Crystal, Space group, Case, Functional, Remark, Result, experimental value
niobium carbide on top of aluminum nitride (000-1), -, -, r²SCAN, -, interface energy E_int 1.37 J/m², -
Zr3Ir2CuGa2Al, Amm2, -, r²SCAN, -, dip position in the reflection spectrum 390 nm; R at the reflectance dip 47 %, -
Bi2CaIn2, P63/mmc, -, r2SCAN+rVV10, -, net magnetic moment μ 0.0 μB/atom, -
lanthanum disilicide, P6/mmm, -, r²SCAN, -, enthalpy of formation -0.7 eV atom⁻¹, LaSi2 (I41/amd): formation enthalpy = -183 kJ/mol (298 K)
ordered In0.125Ga0.875As, F-43m, -, r²SCAN, -, electron Fröhlich parameter α_e 0.054; conduction-band polaron binding energy 1.8 meV; electron-polaron mass m_pol 0.046 m₀; Fröhlich coupling constant α for holes 0.160; polaronic binding energy of a hole 5.4 meV; hole polaron effective mass 0.44 m₀, -
MnNi3Se6, R3, -, r²SCAN, -, net magnetic moment μ 0.0 μB/atom, -
La2RhPt4Sn3, P-4m2, -, r²SCAN, -, enthalpy of formation -0.8 eV atom⁻¹, -
H4Mn5O12V2, C2/m, -, HSE06, -, max. abs. magnetic moment per Mn atom (within atomic spheres) 4.24 Bohr magnetons, -
Cl2Cs3N6Rb, P4, -, r2SCAN+D3(BJ), doubtful, harmonic mean of the directional hole effective masses 2.739 m₀, -
NiTi2O5, Cmcm, -, r2SCAN+U, -, highest lattice vibrational frequency 874 1/cm; highest LO phonon frequency at Γ 873 1/cm; ⟨ω_ph⟩ 379 1/cm; θ_D (from mean phonon frequency) 727 K; width of the widest forbidden frequency range between phonon bands 0 1/cm; phonon zero-point energy E_ZP 70.5 meV per atom, -
F6Li2W, P42/mnm, -, r2SCAN+U, -, m_n* parallel to the (001) plane 14 m₀, -
Ca3Bi2O, Cmcm, "(021) surface, ending in Bi over Ca", r2SCAN+rVV10, -, out-of-plane displacement of outer bismuth atoms (positive away from the slab centre) -0.03 Å, -
Ac2CoCuO6, C2/m, -, r2SCAN+U, -, electron effective mass m* 0.75 m₀, -
ScHfRhPd, F-43m, -, r²SCAN, -, shortest Hf–Rh distance 2.83 Å; shortest Sc–Pd distance 2.83 Å, -
BaCuSbSe3, P21/m, -, r2SCAN+rVV10, -, pressure coefficient of the band gap dE_g/dP 65.0 meV/GPa; calculated band-gap deformation potential dE_g/d ln V -2.99 eV; calculated derivative of the smallest direct gap with respect to ln V -3.19 eV; K 46.0 GPa, -
MgPt6Ti5, Immm, -, r²SCAN, -, atomic volume 15 Å³/atom, -
Ga2IrPtSr, P4/nmm, -, r²SCAN, -, Sr-4d N(E_F) per eV per Sr atom 0.30; Ir-5d N(E_F) per eV per Ir atom 0.33; Pt-5d N(E_F) per eV per Pt atom 0.24; Ga-4s N(E_F) per eV per Ga atom 0.069; Ga-4p N(E_F) per eV per Ga atom 0.38, -
Ni3PtSi4Zr2, P-4m2, -, AM05, -, density of states within about 0.2 eV of the Fermi energy 0.480 states/eV per atom, -
HfSnPt2Se8, P-1, -, r2SCAN+rVV10, -, density of states within about 0.4 eV of the Fermi energy 0.165 states/eV per atom, -
MgCN2, R-3m, "O on N's site, in the growth that favours it most", r2SCAN with HSE06 band edges, -, defect formation energy with E_F halfway between the VBM and CBM 3.12 eV, -
tungsten disilicide on top of germanium(001), -, -, r²SCAN, -, interface energy E_int 2.22 J/m², -
EuPSn, P4/nmm, -, r2SCAN+rVV10, -, modulus of elasticity in shear 35.8 GPa; elastic modulus 88.0 GPa; lateral contraction ratio ν 0.23; crystallographic density D_x 6.42 g/cm³; K 53.6 GPa; universal elastic anisotropy index 1.4, -
CrFO3Se, P-1, -, r2SCAN+U, -, average spin moment m_s per Cr site including the moments it induces 3 Bohr magnetons, -
NpO6PtRb2, I4/mmm, -, r²SCAN, -, Pt spin moment magnitude (with SOC) 0.34 Bohr magnetons; Np spin moment magnitude (with SOC) 0.28 Bohr magnetons; spin contribution to the total magnetic moment with SOC 0.76 μB per formula unit, -
trizirconium tetranitride, R-3m, -, r²SCAN, -, net magnetic moment μ 0.0 μB/atom, -
Au2InSi3Sn2, P3m1, -, r²SCAN, -, atomic volume 23 Å³/atom, -
GdSe2Tl, R-3m, "neutral Tl-site vacancy, Tl-rich growth conditions", r2SCAN+rVV10, -, unrelaxed defect formation energy 1.21 eV, -
fluorite-type platinum dialuminide, Fm-3m, -, r²SCAN, -, reflectivity at 450 nm 59 %; reflectivity at 550 nm 84 %; reflectivity at 633 nm 88 %; reflectivity at 650 nm 88 %, -
stannic oxide, Fd-3m, -, GLLB-SC, -, calculated electronic band gap 4.5 eV, "SnO2 (P42/mnm): band gap = 3.6 eV (300 K, optical)"
Y6SnAs2Se3, C2/m, -, r2SCAN+rVV10, -, modulus of elasticity in shear 49.3 GPa; elastic modulus 122 GPa; lateral contraction ratio ν 0.24; crystallographic density D_x 5.73 g/cm³; K 76.7 GPa; universal elastic anisotropy index 0.86, -
mullite-type Al8B4O18 (10-1) surface, -, "terminated by 4 O over Al, half a plane of Al2O2B4 and O, from the bulk band edges", r²SCAN, -, surface electron affinity 3.9 eV, -
Cs2ZnSnSe4, I-42m, -, LDA, -, Debye temperature Θ_D from the average sound velocity 173.2 K, -